DFT results

Within r²SCAN, tetragonal Mn2Cu5Al [P4/mmm] is found to have a maximum local moment m_max of 3.80 μB, a μ_0M of 0.91 T, an abs(P(E_F)) of 20 % and a lowest energy among non-FM spin configurations, referenced to FM of 78 meV per magnetic atom.

tetragonal ZnMnSe2 [I-42d] was studied in r²SCAN+rVV10, where its maximum local moment m_max equals 4.23 μB, its μ_0M equals 0.00 T and its lowest energy among non-FM spin configurations, referenced to FM equals -88 meV per magnetic atom.

orthorhombic V3MnB2 [Amm2] was studied in r²SCAN, where its maximum local moment m_max equals 2.31 μB, its μ_0M equals 0.03 T and its abs(P(E_F)) equals 20 %.

Within r²SCAN+rVV10, monoclinic CrMoCCl2 [P2/m] is found to have a maximum local moment m_max of 2.55 μB, a μ_0M of 0.00 T and a lowest energy among non-FM spin configurations, referenced to FM of -125 meV per magnetic atom.

Within r²SCAN+U+rVV10, KCrF3 [I4/mcm] is found to have a maximum local moment m_max of 3.10 μB, a μ_0M of 0.00 T and a lowest energy among non-FM spin configurations, referenced to FM of -3 meV per magnetic atom. In the lab, KCrF3 (monoclinic perovskite (I112/m), C2/m) shows an ordered moment of 3.34 μB (for Cr, 10 K, neutron powder diffraction).

UTaO5 [Pma2] was studied in r²SCAN+rVV10, where its maximum local moment m_max equals 0.86 μB, its μ_0M equals 0.00 T and its lowest energy among non-FM spin configurations, referenced to FM equals -10 meV per magnetic atom.

monoclinic CuSnF8 [C2/m] was studied in optB86b-vdW (remark: the magnetic order is undecided), where its maximum local moment m_max equals 0.50 μB, its μ_0M equals 0.09 T and its lowest energy among non-FM spin configurations, referenced to FM equals 0.0 meV per magnetic atom.

Within r²SCAN+rVV10, tetragonal LiMnS2 [I4_1/amd] is found to have a maximum local moment m_max of 3.77 μB and an abs(P(E_F)) of 100 %.

orthorhombic Mg2ZnNi3O6 [Pmmm] was studied in r²SCAN, where its maximum local moment m_max equals 1.57 μB, its μ_0M equals 0.00 T and its lowest energy among non-FM spin configurations, referenced to FM equals -188 meV per magnetic atom.

Within r²SCAN+U+rVV10, CsVMoCl6 [P3m1] is found to have a maximum local moment m_max of 2.51 μB and a μ_0M of 0.25 T.

Within PBE, L12 Mn3Pt is found to have a maximum local moment m_max of 2.95 μB, a μ_0M of 0.33 T, an abs(P(E_F)) of 13 % and a lowest energy among non-FM spin configurations, referenced to FM of -262 meV per magnetic atom. When Mn3Pt (Pm-3m) is measured, the ordered moment is 3 μB (for Mn, 77 K, neutron powder diffraction).

ScCr2Be6 [R-3m] was studied in r²SCAN, where its maximum local moment m_max equals 3.05 μB, its μ_0M equals 0.00 T and its abs(P(E_F)) equals 0.0 %.

Within r²SCAN+U, orthorhombic LaCeSc2O6 [Pmc2_1] is found to have a maximum local moment m_max of 0.93 μB, a μ_0M of 0.00 T and a lowest energy among non-FM spin configurations, referenced to FM of -1 meV per magnetic atom.

MnF2 [Fm-3m] was studied in PBE, where its maximum local moment m_max equals 4.33 μB, its μ_0M equals 0.00 T and its lowest energy among non-FM spin configurations, referenced to FM equals -26 meV per magnetic atom. In experiments on MnF2 (P42/mnm), the ordered moment is 5.04 μB (for Mn, the spin part alone, by magnetic x-ray diffraction).

Cs2CrP2 [P-1] was studied in HSE06+D3, where its maximum local moment m_max equals 2.66 μB, its μ_0M equals 0.15 T and its lowest energy among non-FM spin configurations, referenced to FM equals 8 meV per magnetic atom.

CsFeMo2O8 [P-3m1] was studied in r²SCAN+U (remark: the magnetic order is undecided), where its maximum local moment m_max equals 3.97 μB, its μ_0M equals 0.00 T and its lowest energy among non-FM spin configurations, referenced to FM equals 0.0 meV per magnetic atom.

monoclinic sodium cobalt silicate was studied in r²SCAN (remark: the magnetic order is undecided), where its maximum local moment m_max equals 2.43 μB, its μ_0M equals 0.00 T and its lowest energy among non-FM spin configurations, referenced to FM equals 0.0 meV per magnetic atom. As measured, Na2CoSiO4 (phase not stated) has an ordered moment of 2.7 μB (for Co, 1.2 K).

Within r²SCAN+U, orthorhombic CoICl [Pna2_1] is found to have a maximum local moment m_max of 2.55 μB, a μ_0M of 0.00 T and a lowest energy among non-FM spin configurations, referenced to FM of -26 meV per magnetic atom.

Within r²SCAN+rVV10, rhombohedral PdHfF6 [R-3] is found to have a maximum local moment m_max of 1.46 μB, a μ_0M of 0.00 T and a lowest energy among non-FM spin configurations, referenced to FM of -5 meV per magnetic atom.

tetragonal UNTe [P4/nmm] was studied in r²SCAN (remark: the magnetic order is undecided), where its maximum local moment m_max equals 1.13 μB, its μ_0M equals 0.18 T, its abs(P(E_F)) equals 98 % and its lowest energy among non-FM spin configurations, referenced to FM equals 2.6 meV per magnetic atom.

tetragonal manganese molybdate [I4_1/a] was studied in PBE+U, where its maximum local moment m_max equals 4.42 μB, its μ_0M equals 0.00 T and its lowest energy among non-FM spin configurations, referenced to FM equals -2 meV per magnetic atom.

monoclinic Na7Fe3O10 [C2/m] was studied in r²SCAN+U, where its maximum local moment m_max equals 3.23 μB, its μ_0M equals 0.00 T and its lowest energy among non-FM spin configurations, referenced to FM equals -52 meV per magnetic atom.

Within r²SCAN+U, monoclinic LiMn3Cr2O8 [Cm] (remark: the magnetic order is undecided) is found to have a maximum local moment m_max of 3.99 μB, a μ_0M of 0.64 T and a lowest energy among non-FM spin configurations, referenced to FM of -9 meV per magnetic atom.

Within PBE, cubic Mn5Co7Si4 [P-43m] is found to have a maximum local moment m_max of 2.81 μB, a μ_0M of 1.18 T, an abs(P(E_F)) of 100 % and a lowest energy among non-FM spin configurations, referenced to FM of 110 meV per magnetic atom.

tetragonal FeCoNi2Al4 [P4/mmm] was studied in r²SCAN, where its maximum local moment m_max equals 1.51 μB, its μ_0M equals 0.00 T, its abs(P(E_F)) equals 8 % and its lowest energy among non-FM spin configurations, referenced to FM equals -68 meV per magnetic atom.

trigonal NaCuF4 [P-3] was studied in r²SCAN (remark: the magnetic order is undecided), where its maximum local moment m_max equals 1.12 μB and its μ_0M equals 0.11 T.

tetragonal LaMg2PdSi [I4/mmm] was studied in r²SCAN, where its maximum local moment m_max equals 0.11 μB, its μ_0M equals 0.03 T, its abs(P(E_F)) equals 14 % and its lowest energy among non-FM spin configurations, referenced to FM equals 5 meV per magnetic atom.

Within r²SCAN, epsilon-iron monosilicide [P2_13] (remark: the magnetic order is undecided) is found to have a maximum local moment m_max of 1.50 μB, a μ_0M of 0.00 T, an abs(P(E_F)) of 0.0 % and a lowest energy among non-FM spin configurations, referenced to FM of -2 meV per magnetic atom. In experiments on FeSi (phase not stated), the saturation moment per atom is 0.1 μB (5 K, disordered alloy, per Fe atom, magnetisation measurements).

monoclinic NbWO3Cl4 [Cm] was studied in r²SCAN+rVV10 (remark: the magnetic order is undecided), where its maximum local moment m_max equals 0.34 μB, its μ_0M equals 0.06 T, its abs(P(E_F)) equals 100 % and its lowest energy among non-FM spin configurations, referenced to FM equals 0.0 meV per magnetic atom.

MnNbI4Cl2 [C2] was studied in r²SCAN+U+rVV10 (remark: the magnetic order is undecided), where its maximum local moment m_max equals 4.52 μB, its μ_0M equals 0.17 T and its lowest energy among non-FM spin configurations, referenced to FM equals -2 meV per magnetic atom.

Within r²SCAN+U, tetragonal CaLaFeO4 [P4/nmm] is found to have a maximum local moment m_max of 3.80 μB, a μ_0M of 0.00 T and a lowest energy among non-FM spin configurations, referenced to FM of -235 meV per magnetic atom.

Within r²SCAN+U, orthorhombic RbMn2O3 [C222_1] is found to have a maximum local moment m_max of 3.95 μB, a μ_0M of 0.00 T and a lowest energy among non-FM spin configurations, referenced to FM of -48 meV per magnetic atom.